crystal  symmetry  method  remark  energy of formation [eV/atom]  observed
La₂RuAlO₆  No. 123  DFT-PBE  doubtful: it includes the strain energy of another functional's geometry  -2.5  -
LaPt2Al  Cmcm  DFT-r2SCAN  -  -1.2  -
LaRhGe3  I4mm  DFT-r2SCAN  -  -0.8  -
Sr₂Zn₂I  No. 166  r2SCAN+rVV10  -  -0.8  -
CaFe(CO3)2  R-3  DFT-r2SCAN  -  -1.9  -
NiAs-type MgTe  P63/mmc  HSEsol  -  -1.0  MgTe (P63mc): formation enthalpy = -208 kJ/mol (powder, tabulated experimental enthalpy)
SnRu₂TeS₂  No. 7  DFT-PBE  -  -0.4  -
CsPSe2  C2/m  DFT-HSE06  -  -0.6  -